[DFT-r2SCAN] Y2NiSi3 (Fmmm): volume = 18.5 Å³/atom
[DFT-r2SCAN] CrCo4Ni (P4/mmm): volume = 10.8 Å³/atom
[DFT-r2SCAN] SrRh2Ga (R-3m): volume = 18.4 Å³/atom
[DFT-r2SCAN] CaRhZn (Imma): volume = 17.9 Å³/atom
[DFT-r2SCAN] Ba2PdAg2 (C2/m): volume = 31.1 Å³/atom
[MACE-MPA-0 (machine-learned potential)] NaLiPd3O4 (Imm2): volume = 12.2 Å³/atom
[PET-MAD-S 1.6 (machine-learned potential)] GaAlBP3 (Imm2): volume = 17.2 Å³/atom
[DFT-HSE06] Al4CO4 (Cmc21): volume = 12.4 Å³/atom [experimental value: volume 12.46 Å³/atom (diffraction)]